Compound & Space group & System & Theory & Remark & Result & observed \\
\hline
NaAsCO & No. 148 & - & PBEsol & - & single-crystal elastic constant C13 29.64 GPa; single-crystal elastic constant C33 70.11 GPa; single-crystal elastic constant C44 9.63 GPa; Poisson's ratio (Voigt–Reuss–Hill average) 0.370; polycrystalline longitudinal sound velocity 3.771 km/s; transverse sound velocity vt of the polycrystalline aggregate 1.710 km/s & - \\
ordered Sn0.25Ge0.75 & No. 8 & - & PET-OMat-S (machine-learned potential) & - & enthalpy of formation 0.03 eV atom⁻¹ & - \\
yttrium bismuth oxide (YBiO3) & No. 15 & at 300 kelvin & r²SCAN & - & cubic anharmonic force as a percentage of the harmonic force at classical thermal displacements 16; four-phonon percentage of the total scattering rate of heat-carrying phonons 16; off-diagonal contribution to lattice thermal conductivity in percent 14 & - \\
film of Li2O(111) on rhombohedral Al2O3(0001) & - & - & r2SCAN+rVV10 & - & interfacial work of separation 1.94 J/m²; shortest interatomic distance across the interface 1.80 Å; interface dipole potential -1.76 eV & - \\
silver nickel vanadium sulfide (Ag2NiVS4) & No. 111 & - & r²SCAN & - & average Bader volume of Ag 22.9 Å^3; average Bader volume of Ni 12.9 Å^3; average Bader volume of V 9.6 Å^3; average Bader volume of S 28.6 Å^3 & - \\
NbP2S8(1 0 1) surface & No. 118 & outermost layer 2 S, subsurface S, S, S, P (out of PS) and S, from the bulk band edges & r²SCAN & - & surface electron affinity 4.41 eV & - \\
NbPd6Au2 & P42/mnm & - & r²SCAN & - & product of resistivity and electron mean free path along the least favourable axis 16.4 ×10⁻¹⁶ Ω m² & - \\
Mg6B2N & No. 187 & spin-orbit: if heavy & isotropic Eliashberg theory in r2SCAN & - & isotropic Eliashberg Tc (r2SCAN, SOC-corrected where applicable) 5.7 K & - \\
cubic CsGeBr3(3 1 0) surface & - & outermost layer half a layer of Br, subsurface CsGeBr, from the bulk band edges & r2SCAN+rVV10 & - & surface ionization potential (IP) 4.30 eV & - \\
vanadium sulfide (V3S4) & No. 176 & - & r²SCAN & - & TCW -637 K & - \\
In40O60 glass & - & P_{In}, site-to-site average & HSE06 & this method failed its lab check; a learned potential made the glass; only 1 of 6 sites gave a value & (+2/0) thermodynamic transition level above the valence band edge 2.55 eV & - \\
Sr3Co2O5Cl2 & Imm2 & - & r2SCAN+U & - & maximum sphere-projected spin moment 2.80 μB & - \\
spinel ZnGa2O4 & - & - & SCAN & - & enthalpy of formation -1.98 eV atom⁻¹ & - \\
Hg3GeSe2F6 & P-3m1 & - & HSE06 & - & calculated electronic band gap 3.75 eV & - \\
rubidium tungsten oxide (RbWO3) & No. 221 & (1 0 0) face & r²SCAN & - & non-dissociative H2 adsorption energy with the r2SCAN functional -0.38 eV & - \\
intermetallic Ni4Cu3 & No. 139 & - & r²SCAN & - & magnetic moment per atom 0.00 μB/atom & - \\
copper chromium hafnium sulfide (Cu2Cr3HfS8) & No. 53 & neutral V_{Cu}, copper-rich environment & r²SCAN & - & formation energy of the unrelaxed defect 1.60 eV; total moment difference (final − initial) -0.9 μB & - \\
rubidium gadolinium telluride (RbGdTe2) & No. 166 & - & LDA+U+SOC & - & magnetic moment per atom 1.74 μB/atom & - \\
chromium carbide (Cr3C2) & No. 62 & - & HSEsol & in its own antiferromagnetic order & magnetic moment per atom 0.00 μB/atom & - \\
ordered MgAs0.5P1.5 & No. 5 & - & r²SCAN & - & enthalpy of formation -0.45 eV atom⁻¹ & - \\
titanium nickel silicide (TiNi2Si6) & No. 164 & biaxial ε∥ = -3%, (0001) plane & WC & - & DOS near EF (about ±0.2 eV) 0.381 states/eV per atom & - \\
intermetallic V3WFe2 & No. 123 & - & r²SCAN & - & main component Vzz of the EFG tensor at W 16.0 ×10²¹ V/m²; EFG asymmetry (W) 0.00; main component Vzz of the EFG tensor at Fe -1.69 ×10²¹ V/m²; EFG asymmetry (Fe) 0.00 & - \\
C3H9Br2N & No. 14 & - & r2SCAN+rVV10 & - & stiffness coefficient c44 5.6 GPa; stiffness coefficient c55 6.6 GPa; stiffness coefficient c66 6.7 GPa; stiffness coefficient c15 -1.0 GPa; stiffness coefficient c25 -0.5 GPa; stiffness coefficient c35 0.3 GPa & - \\
MgSnZn2O4 & P2/m & - & PBEsol & - & enthalpy of formation -1.44 eV atom⁻¹ & - \\
zinc indium gallium oxide (Zn2InGaO5) & No. 194 & - & r²SCAN & - & Zn RMS displacement per axis at 0 K 0.042 Å; In RMS displacement per axis at 0 K 0.033 Å; Ga RMS displacement per axis at 0 K 0.036 Å; O RMS displacement per axis at 0 K 0.053 Å & - \\
intermetallic LaAgAu4 & No. 216 & - & r²SCAN & metallic, and in good metals electrons carry most of the heat & Pugh's ratio B/G 5.53; longitudinal sound velocity 3.20 km/s; transverse sound velocity 1.22 km/s; average elastic wave velocity vm 1.38 km/s; Debye temperature 151 K; minimal lattice thermal conductivity (k_min) 0.42 W m-1 K-1 & - \\
Ti3Cu4–c-BN(001) interface & - & - & r2SCAN with HSE06 band edges & this method failed its lab check & Schottky barrier height for electrons 3.18 eV; Schottky barrier height for holes 2.60 eV & - \\
Sb–Ga2AsSb(001) interface & - & - & r²SCAN & - & interface energy 0.46 J/m² & - \\
AlF3 & Pm-3m & - & r²SCAN & - & average electron effective mass 0.58 mₑ & - \\
alpha-TeO2 & - & biaxial ε∥ = +3%, (001) plane & HSE06 & - & calculated minimum direct band gap 4.066 eV; median photon energy of the optical transitions 7.765 eV; strain energy 4.881 meV per atom; average in-plane stress (tensile positive) 1.971 GPa & unstrained TeO2 (alpha-TeO2 (paratellurite), P41212): smallest direct gap 3.79 eV (powder, diffuse reflectance spectroscopy) \\
Ge2O3 & No. 148 & free carriers (electrons) & r2SCAN + SOC & - & S at carrier concentration 1e+18 cm⁻³ and T = 900 K -776 uV/K; S at carrier concentration 1e+19 cm⁻³ and T = 900 K -577 uV/K; S at carrier concentration 1e+20 cm⁻³ and T = 900 K -379 uV/K; S at carrier concentration 1e+21 cm⁻³ and T = 900 K -180 uV/K & - \\
intermetallic Ca2ZnBi2 & No. 72 & - & r2SCAN+rVV10 & - & product of resistivity and electron mean free path along the least favourable axis 233 ×10⁻¹⁶ Ω m² & - \\